First-principles data

[PBEsol] Ti7Co6 in R-3m (remark: without LO-TO splitting): ω_max(Γ) = 350 1/cm
[rev-vdW-DF2] h-boron nitride in P63/mmc, No. 194, shear strain of +4.5% between the [1-100] and [0001] directions (remark: doubtful: the differences between the cells may be largely numerical noise or rounding; without LO-TO splitting): ω_max(Γ) = 1354 1/cm; vs measured: unstrained BN (hexagonal, AA' stacking, P63/mmc): highest zone-centre phonon 1366 cm⁻¹ (Raman spectroscopy)
[MACE-MPA-0 (machine-learned potential)] MgZn3O4 in P-43m, No. 215 (remark: without LO-TO splitting): ω_max(Γ) = 499 1/cm
[r2SCAN] CaIn2S3O in Cm, No. 8 (remark: without LO-TO splitting): ω_max(Γ) = 466 1/cm
[PBEsol] SrCaNiZn in R3m, No. 160 (remark: without LO-TO splitting): ω_max(Γ) = 216 1/cm
[PET-OMAD-S (machine-learned potential)] Sn7S5Se2 in R-3m, No. 166, constrained to the Pb7S5Se2 lattice (remark: without LO-TO splitting): ω_max(Γ) = 193 1/cm
[r2SCAN] D03 Ta3W in Fm-3m (remark: without LO-TO splitting): ω_max(Γ) = 183 1/cm
[r2SCAN] Sr3(BO3)P in P63/mmc (remark: without LO-TO splitting): ω_max(Γ) = 1255 1/cm